First-principles data

| Crystal | Space group | measured | Theory | Isochoric heat capacity (50 K) [J/(mol K)] | Isochoric heat capacity (100 K) [J/(mol K)] | Isochoric heat capacity (200 K) [J/(mol K)] | Isochoric heat capacity (298 K) [J/(mol K)] | Isochoric heat capacity (600 K) [J/(mol K)] | Isochoric heat capacity (1000 K) [J/(mol K)] |
|---|---|---|---|---|---|---|---|---|---|
| Cu<sub>2</sub>AlCrO<sub>4</sub> | P-3m1 | - | r²SCAN+U | 21.6 | 53.6 | 108.8 | 144.0 | 182.4 | 192.8 |
| ZnMnScS<sub>4</sub> | Imma | - | r2SCAN | 35.0 | 90.3 | 142.8 | 158.9 | 170.1 | 172.9 |
| rock-salt vanadium mononitride (VN) | Fm-3m | heat capacity 38 J/(mol K) (298.16 K, low-temperature calorimetry) | r2SCAN | 3.2 | 13.8 | 29.6 | 38.0 | 46.4 | 48.6 |
| CsNdS<sub>2</sub> | R-3m | - | r²SCAN+rVV10 | 38.0 | 68.4 | 89.2 | 94.8 | 98.4 | 99.2 |